Computed values

## Pu5Ir3 (space group I4/mcm)
r2SCAN results
maximum local magnetic moment: 4.79 μB
magnetization: 0.00 T
magnitude of the spin polarisation P at the Fermi energy: 0.00 %
ferromagnetic stabilization energy relative to the lowest competing magnetic order: -20 meV per magnetic atom

## Fd-3m La2Hf2O7(110) on F-43m GaSb(110)
r²SCAN+rVV10 with HSE06 band edges results
hole barrier from La2Hf2O7 into GaSb: -3.18 eV
electron barrier from GaSb into La2Hf2O7: 2.11 eV

## Cs2RbPuCl6 (space group P21/c)
r²SCAN+U results
magnetization: 0.15 T

## Nb2CoGa3 (space group P63/mmc)
r2SCAN results
g(EF): 0.44 per eV per atom

## Cs3Fe2Br9 (space group P63/mmc)
r²SCAN+U+rVV10 results
mean force-constant self-term for Cs: 24 N/m
mean force-constant self-term for Fe: 119 N/m
mean force-constant self-term for Br: 58 N/m

## SrMgHfPt2 (space group I-4m2)
PBEsol results
ρ0λ within the basal plane: 15.74 10⁻¹⁶ Ω m²
ρλ along the c-axis: 21.36 10⁻¹⁶ Ω m²
ν_VRH: 0.363
vL (polycrystal): 3.568 km s⁻¹
transverse elastic wave velocity in the polycrystal: 1.656 km s⁻¹
ΘD (elastic): 198.1 K

## BeB2C2 (space group Pmmn), at 600 K
r2SCAN results
frequency at 50% cumulative lattice thermal conductivity: 235 cm-1
frequency at 90% cumulative lattice thermal conductivity: 639 cm-1

## Mg(NO3)2·2H2O (space group P21/c)
r²SCAN+rVV10 results
Mg RMS displacement per axis at 298 K: 0.106 Å
N RMS displacement per axis at 298 K: 0.110 Å
H RMS displacement per axis at 298 K: 0.207 Å
O RMS displacement per axis at 298 K: 0.132 Å

## RuIrCu (space group P4/nmm)
r2SCAN results
C_abs/V of a small sphere in water (400–700 nm): 7.6 μm²/μm³
C_abs/V of a small sphere in water (700–1350 nm): 2.4 μm²/μm³

## NbAu2 (space group P6/mmm)
r2SCAN results
shear modulus: 69.7 GPa
E-modulus: 187 GPa
Poisson's ratio (μ): 0.34
crystal density: 15.7 g cm⁻³
bulk modulus B: 197 GPa
universal anisotropy index A^U: 1.1

## tetraindium tritelluride (space group Pnnm), hole carriers
HSE06+SOC results
S at carrier concentration 1e+19 cm⁻³ and T = 900 K: 278 μV/K
S at carrier concentration 1e+20 cm⁻³ and T = 900 K: 158 μV/K
S at carrier concentration 1e+21 cm⁻³ and T = 900 K: 66 μV/K

## C17H16O5 (space group P-1)
r²SCAN+rVV10 results
C 2p electron count per atom (filled states): 2.7
centroid of the occupied C 2p PDOS (E_VBM = 0): -5.45 eV
H 1s electron count per atom (filled states): 0.7
centroid of the occupied H 1s PDOS (E_VBM = 0): -5.81 eV
O 2p electron count per atom (filled states): 4.3
centroid of the occupied O 2p PDOS (E_VBM = 0): -4.43 eV

## β-gallium oxide (space group C2/m)
r²SCAN+rVV10 results
shear modulus: 80 GPa
E-modulus: 210 GPa
experiment: shear modulus = 88 GPa (β, 298 K, Voigt average of measured single-crystal stiffnesses), Young's modulus = 209.3 GPa (single crystal, resonant ultrasound spectroscopy)

## Y3Ga9Al2 (space group Immm)
r2SCAN results
CIE L*: 85
color coordinate a*: 1
CIE 1976 b* coordinate: 1
C* (CIELAB color): 1

## Mn2FePd8 (space group C2/m)
r2SCAN results
worst-axis resistivity scaling figure of merit ρ0 × λ: 25.8 ×10⁻¹⁶ Ω m²

## ZnO (space group F-43m)
PBEsol+D3(BJ) results
theoretical lowest direct band-gap energy E_dir: 0.613 eV
experiment: band gap = 3.27 eV (zinc blende)

## Ca4PdAu3 (space group I4/mmm)
r2SCAN results
mean Bader effective charge QB of Ca: 1.37 e
mean Bader effective charge QB of Pd: -1.33 e
mean Bader effective charge QB of Au: -1.39 e

## NbFeRuGa (space group F-43m)
r²SCAN+SOC results
magnetocrystalline anisotropy constant: 0.041 MJ/m³
magnetocrystalline anisotropy energy: 0.014 meV per magnetic atom

## Rb2SrPaTe4 (space group P2/m)
r²SCAN+rVV10 results
E_above_hull: 1 meV atom⁻¹
cohesive energy of the solid: 4.02 eV/atom
crystal density: 5.21 g cm⁻³
ΔEf with SOC: -1.449 eV/atom

## kermesite (Sb2OS2) (space group P-1)
r²SCAN+rVV10 results
S 3p electron count per atom (filled states): 4.6
centroid of the occupied S 3p PDOS (E_VBM = 0): -2.38 eV

## (01-12)-oriented ilmenite-type zinc metatitanate surface (space group R-3), against: water
HSE06, as a correction to r²SCAN+rVV10 results
E_vac − E_VBM (HSE06): 7.63 eV
surface EA (HSE06): 2.86 eV

## W2MoGeC4 (space group P3m1), +0.5% (11-20) biaxial strain
HSE03 results
volume per atom: 12.5 Å^3/atom

## Nd2Co2SiC (space group Immm)
r2SCAN results
11 component of the elastic stiffness tensor in Voigt notation: 208 GPa
12 component of the elastic stiffness tensor in Voigt notation: 106 GPa
13 component of the elastic stiffness tensor in Voigt notation: 77.5 GPa
22 component of the elastic stiffness tensor in Voigt notation: 226 GPa
23 component of the elastic stiffness tensor in Voigt notation: 20.2 GPa
33 component of the elastic stiffness tensor in Voigt notation: 166 GPa

## Cr3B2 (space group P4/mbm)
r2SCAN results
mean Bader effective charge QB of Cr: 0.67 e
mean Bader effective charge QB of B: -1.00 e